Crystal & Symmetry & Theory & Volume [Å³ per atom] & measured \\
\hline
ZnPd$_8$Fe$_2$ & No. 12 & r2SCAN & 14.4 & - \\
Cd$_2$Sb$_2$O$_7$ & No. 74 & r2SCAN & 12.4 & - \\
α-Tl$_2$TeO$_3$ & - & r2SCAN+rVV10 & 19.5 & volume 20.17 Å³/atom (298 K, diffraction) \\
Ti4RuAg & P4/mmm & r2SCAN & 16.2 & - \\
NbKTe$_2$ & No. 160 & r2SCAN+rVV10 & 27.9 & - \\
Pt$_3$Mg$_4$ & No. 166 & r2SCAN+SOC & 17.3 & - \\
Ti$_2$LaSrO$_6$ & No. 7 & r2SCAN+U & 12.2 & - \\
MnP-type ZrTe & - & r2SCAN+rVV10 & 24.5 & volume 24.20 Å³/atom (293 K, diffraction) \\
CoNi$_3$Ba$_4$S$_8$ & No. 38 & r2SCAN & 22.6 & - \\
Y3Zr7Pt7Au3Pb7Sn3 & R3m & r2SCAN+rVV10 & 23.0 & - \\
Ca3LuNP2 & Immm & MACE-MPA-0 (machine-learned potential) & 21.8 & - \\
α-cristobalite SiO2 & P41212 & r2SCAN-L & 13.8 & volume 14.35 Å³/atom (diffraction) \\